Formula, Symmetry, Case, Theory, Remark, Result, measured
BiGaTeO6, P312, "H_i, in the growth that favours it most", r²SCAN with HSE06 band edges, -, formation energy in the +1 charge state with the Fermi level at the valence band maximum -1.12 eV; formation energy in the 0 charge state with the Fermi level at the valence band maximum 1.66 eV; formation energy in the -1 charge state with the Fermi level at the valence band maximum 3.77 eV, -
Ta3Mo2Pd, P4/mmm, -, r2SCAN meta-GGA, -, minimum tantalum–molybdenum bond distance d_min 2.72 angstrom; minimum tantalum–palladium bond distance d_min 2.83 angstrom, -
Ba6Fe8S15, I4/m, -, HSE06 hybrid DFT, -, calculated energy gap 1.1 eV, -
Ba2LaInSe4, P2/m, "(10-1) surface, ending in half a plane of BaIn over Se", r²SCAN+rVV10, -, azimuthally averaged tensile surface stress 1.0 N/m, -
MnGa2MoO8, Cmmm, -, r²SCAN+U shifted to the HSE06 gap, -, calculated absorption threshold measured from the band-gap energy 0.66 eV; threshold energy for direct absorption of 10 per micrometer 3.37 eV; direct contribution to the absorption coefficient at 589 nm 0.065 per μm; maximum theoretical PV efficiency for a 0.5-micrometer-thick absorber (direct absorption only) 9.8 %, -
(1 1 0) NpTe surface, Fm-3m, 6.5 Å film, r²SCAN+SOC, -, N(E) within ~0.2 eV of EF 0.882 states/eV per atom; largest local spin magnetic moment μ_spin 4.174 Bohr magnetons; magnitude of the largest atomic orbital magnetic moment 1.581 Bohr magnetons, -
TaS2, R-3m, -2.4% biaxial strain in the (0001) plane, r²SCAN+D3(BJ), without LO-TO splitting, highest Γ-point phonon frequency 391 cm⁻¹, "unstrained TaS2 (2H, P63/mmc): highest zone-centre phonon 404 cm⁻¹ (single crystal, 300 K, Raman spectroscopy)"
BiZn2IrO8, Cmmm, -, r2SCAN meta-GGA, -, imaginary part of the interband dielectric function at 3 eV 7.3; imaginary part of the interband dielectric function at 5 eV 3.1, -
Nd6N3S4Br, Pnma, -, HSE06 hybrid DFT, 4f levels left out, calculated energy gap 2.1 eV, -
RbAcSe2, R-3m, -, r²SCAN+rVV10, -, me* 0.56 m_e, -
RaCeCuS3, Cmcm, -, r²SCAN+rVV10, -, energy above hull (E_hull) 0.0 meV per atom; E_coh per atom 5.16 eV/atom; ρ 5.78 g cm⁻³; ΔHf (incl. SOC) -1.924 eV/atom, -
La3Mg2Ge4, C2/m, -, r2SCAN meta-GGA, -, stiffness matrix element C44 35.7 GPa; stiffness matrix element C55 36.8 GPa; stiffness matrix element C66 60.1 GPa; stiffness matrix element C15 2.9 GPa; stiffness matrix element C25 0.5 GPa; stiffness matrix element C35 -0.8 GPa, -
CaSe2, I4/mcm, -, r2SCAN meta-GGA, -, smallest selenium–selenium separation d_min 2.40 angstrom; minimum calcium–selenium bond distance d_min 3.08 angstrom, -
Ti5CN4, R-3m, -, r2SCAN meta-GGA, without LO-TO splitting, highest Γ-point phonon frequency 676 cm⁻¹, -
NdO(NO3), Pcca, -, r²SCAN+rVV10, -, electron effective mass parallel to the layers 6.8 m_e; electron DOS effective mass 12 m_e; conduction band effective density of states Nc at 300 K 1e+21 per cm³; energy distance from the lowest conduction band to the next 0.00 eV; hole effective mass mp* 3.5 m_e; effective hole mass in the layer plane 2.6 m_e, -
CaCo2Si3, Cmcm, -, r2SCAN meta-GGA, -, imaginary part of the interband dielectric function at 3 eV 12; imaginary part of the interband dielectric function at 5 eV 9.3, -
LaAu3Sc4O12, Im-3, -, r2SCAN meta-GGA, -, minimum gold–oxygen bond distance d_min 2.03 angstrom; minimum scandium–oxygen bond distance d_min 2.11 angstrom; minimum lanthanum–oxygen bond distance d_min 2.70 angstrom, -
P63/mcm Nb5N6(10-10) on P42/nmc ZrO2(001), -, -, r²SCAN+rVV10, this method failed a lab check: work of separation, ideal work of separation (W_sep) 2.60 J m⁻², -
Y2Pd3GaSi4, P-4m2, -, r2SCAN meta-GGA, -, mean Bader charge on yttrium atoms 1.75 e; mean Bader charge on palladium atoms -1.24 e; mean Bader charge on gallium atoms 0.12 e; mean Bader charge on silicon atoms 0.03 e, -
Bi4(BO3)4(O2), P-1, -, r²SCAN shifted to the HSE06 gap, -, index of refraction at 589 nm along a principal axis tilted 39° from b 1.87; refractive index for 589 nm light polarised at an angle of 41° to the a-axis 1.93; 589 nm refractive index for polarization 35° off the c-axis 1.96, -
Cu2HgGeS4(001) with a ZrW2(100) overlayer, -, -, r²SCAN+rVV10, this method failed a lab check: work of separation, ideal work of separation (W_sep) 4.07 J m⁻², -
NaPO3, P-1, "H_i, in the growth that favours it most", r²SCAN with HSE06 band edges, -, formation energy in the +1 charge state with the Fermi level at the valence band maximum -2.08 eV; formation energy in the -1 charge state with the Fermi level at the valence band maximum 6.37 eV, -
Be3Hg3S4Se2, P3m1, -, PET-OMAD-S+D3(BJ) (machine-learned potential), -, formation energy per atom -0.5 eV/atom, -
TiAuZn, P6_3/mmc, -, r2SCAN meta-GGA, -, "ħω_p (intraband, unscreened) 2.77 eV; minimum Drude plasma frequency over polarization directions 2.65 eV; lowest bulk plasmon energy 12.45 eV; plasmonic quality factor −ε1/ε2 at 633 nm 0.31; total solar absorptance of an opaque surface 41 %; daylight transmission at 10 nm thickness 27 %", -